Simulation summary

crystal & space group & case & measured & theory & remark & result \\
\hline
Gd2Zn2Cu & C2/m, no. 12 & - & - & PBEsol+SOC & - & theoretical VBM–CBM gap 0.0 eV \\
Zr6PtSb2 & P-62m, no. 189 & - & - & r2SCAN meta-GGA & - & square root of the mean-square Fermi velocity 0.36 ×10⁶ m/s; ω_log 14 meV; coupling-weighted RMS phonon energy 16 meV; λ⟨ω²⟩ 110 meV²; median phonon energy weighted by α²F(ω)/ω 15 meV; ħω_max 28 meV \\
KMn(CO3)(PO4) & P21 & - & - & r²SCAN+U & - & m_e* (DOS) 9.4 m₀; effective density of states in the conduction band at 300 K 7.2e+20 cm⁻³; E(next same-spin CB) − E(lowest CB) 0.07 eV; hole eff. mass 3.5 m₀; m_dh* 6.0 m₀; N_V (300 K) 3.7e+20 cm⁻³ \\
Sn4Si3C & P3m1, no. 156 & biaxial ε_∥ = +1.5%, (0001) plane & - & r2SCAN meta-GGA & - & lowest zone-centre optic mode frequency (negative when imaginary) 47.15 cm⁻¹ \\
CaAl1.5Ga2.5O7 & C2/c, no. 15 & randomly mixed alloy & - & r2SCAN meta-GGA & - & V/N 13 Å3/atom \\
CaHN & I4mm, no. 107 & - & - & r²SCAN+D3(BJ) & - & lowest zone-centre optic mode frequency (negative when imaginary) 262.3 cm⁻¹; mean clamped-ion dielectric constant 4.192; mean long-wavelength refractive index 2.047; birefringence (n_e − n_o) -0.030 \\
Zr3AuN & Pm-3m, no. 221 & - & - & r2SCAN meta-GGA & - & modulus of rigidity (G) 81.7 GPa; Young's modulus 211 GPa; ν 0.29; ρ 9.16 g/cc; modulus of hydrostatic compression 170 GPa; Ranganathan–Ostoja-Starzewski anisotropy index 0.32 \\
K3Tb2DyO6 & C2/m, no. 12 & - & - & r2SCAN meta-GGA & - & effective hole mass parallel to a 1.6 m₀; m_h* along b 1.6 m₀; effective mass of holes along c* 7.2 m₀ \\
uranium trioxide & Pm-3m, no. 221 & - & formation enthalpy = -291.5 kcal/mol (δ, cubic, 298 K) & r2SCAN meta-GGA & - & ΔE_f -3.2 eV/atom \\
copper(I) hexafluorophosphate & R-3, no. 148 & - & - & r²SCAN+rVV10 & - & stabilisation energy of the self-trapped hole relative to the delocalised hole 1.24 eV; energy of the self-trapped hole level above the valence band maximum 2.43 eV \\
Fm-3m Pt(100) on P42/m PdS(001) & - & - & - & r²SCAN+rVV10 & - & shortest film–substrate distance 2.24 Å; interface dipole potential 0.48 eV \\
Y3ScZn2 & Pmc2_1, no. 26 & - & - & r2SCAN meta-GGA & - & net magnetization 0.0 μ_B/atom \\
AlSnO3 & P-31m, no. 162 & - & - & r2SCAN meta-GGA & - & mean onsite force constant of the aluminum atoms 323 N/m; mean onsite force constant of the tin atoms 381 N/m; mean onsite force constant of the oxygen atoms 264 N/m \\
Hf5TaRu6 & Immm, no. 71 & - & - & r2SCAN meta-GGA & - & 450 nm reflectance 49 %; 550 nm reflectance 49 %; 633 nm reflectance 51 %; 650 nm reflectance 51 % \\
Ba2SrPbTe2S2 & P2/m, no. 10 & - & - & vdW-DF-cx & - & ΔE_f -1.7 eV/atom \\
NbVMoRu & F-43m, no. 216 & - & - & r2SCAN meta-GGA & - & color coordinate L* 83; a* 1; CIE 1976 b* coordinate -2; chroma C* 2 \\
wurtzite aluminum nitride & - & defect pair of Ca on the Al site and a vacant Al site & - & PBE0 & the host may rearrange around Ca_Al–v_Al(0); the host may rearrange around Ca_Al–v_Al(-1); Ca_Al–v_Al can rearrange into a lower defect & (0/1-) CTL above the VBM 2.46 eV \\
CdIn4P4Se & R3m, no. 160 & - & - & HSE06 hybrid DFT & - & theoretical direct band gap 1.25 eV; theoretical electronic band gap E_g with SOC included 1.21 eV \\
GdPt2 & Fd-3m, no. 227 & - & formation enthalpy = -299.9 kJ/mol (powder, direct synthesis calorimetry) & DFT (PBE) & - & ΔE_f -1.1 eV/atom \\
alpha-SnSe & Pnma & electrons & - & r²SCAN with spin–orbit coupling & The undoped crystal's own electrons and holes change the coefficient by 10 μV/K or more up to 10¹⁸ per cm³ at 900 K, and the second set's often at heavier doping and lower temperature too. Those values hang on the gap, and on giving electrons and holes the same relaxation time. r2SCAN usually makes a gap too narrow. HSE06 gives these bands a gap of 1.01 eV & thermopower S with 1e+18 carriers/cm³ at 300 K -381 uV/K; thermopower S with 1e+19 carriers/cm³ at 300 K -194 uV/K; thermopower S with 1e+20 carriers/cm³ at 300 K -101 uV/K; thermopower S with 1e+21 carriers/cm³ at 300 K -36 uV/K \\
Ge12Sb14Se46Si28 glass & - & - & - & r²SCAN with HSE06's shift & a learned potential made the glass & index of refraction at 1550 nm 2.927 \\
monoclinic potassium gadolinium tungstate & - & at T = 300 K & thermal conductivity = 3.3 W/(m K) (295 K) & r2SCAN meta-GGA & - & phonon thermal conductivity along the a axis 2.2 W/(m K); b-axis lattice thermal conductivity 1.1 W/(m K); κ_L along c 2.2 W/(m K) \\
La2AuAs & Cmcm, no. 63 & - & - & r²SCAN+rVV10 & - & modulus of rigidity (G) 24.5 GPa; Young's modulus 65.6 GPa; ν 0.34; ρ 7.99 g/cc; modulus of hydrostatic compression 66.0 GPa; Ranganathan–Ostoja-Starzewski anisotropy index 2.1 \\
amorphous Ge50As17Se24Te9 & - & - & - & r²SCAN+rVV10 & a learned potential made the glass; its conductivities tend to be high & amorphous limit of thermal conductivity (Cahill–Pohl) at 300 K 0.39 W/(m K); Cahill-Pohl lower limit to the thermal conductivity at high T 0.41 W/(m K); speed of sound (longitudinal) 3.06 km s⁻¹; shear wave velocity 1.71 km s⁻¹ \\